Calculated properties

Fe6GeAs in R-3m was studied in GGA-PBEsol, where its mean atomic volume equals 11.1 Å³ per atom. Within r2SCAN, of the electrons alone, at long wavelengths, Na2TiO3 in C2/m is found to have a refractive index n of 1.907 and an optical birefringence of 0.373. Within r²SCAN, zinc oxide (ZnO2) in Pa-3 is found to have an optical dielectric constant of 3.79, a lowest optical phonon frequency ω_opt(Γ) of 132 cm^-1 and a highest Γ-point phonon frequency including LO–TO splitting of 882 cm^-1. Pb2DySbO6 in R3 was studied in r²SCAN, where its E_f equals -2.07 eV atom⁻¹. BN in F-43m (pressure: 5 GPa) was studied in GGA-PBEsol (remark: without LO-TO splitting), where its highest phonon wavenumber at q = 0 (without LO–TO splitting) equals 1063 cm^-1. Experiment gives BN (zinc blende (cubic), F-43m) at ambient pressure a highest zone-centre phonon of 1056 cm⁻¹ (Raman scattering). Within GGA-PBE, vanadium gallium phosphide (V6GaP) in Pm-3 is found to have a magnetization M of 0.00 Bohr magnetons per atom. CrH2IO6 in P1 was studied in r²SCAN, where its mean atomic volume equals 9.6 Å³ per atom. Within PBEsol with the coupling to phonons, intermetallic SrLaAu4 in Imm2 is found to have a Sommerfeld coefficient of 12.81 mJ/(mol K²).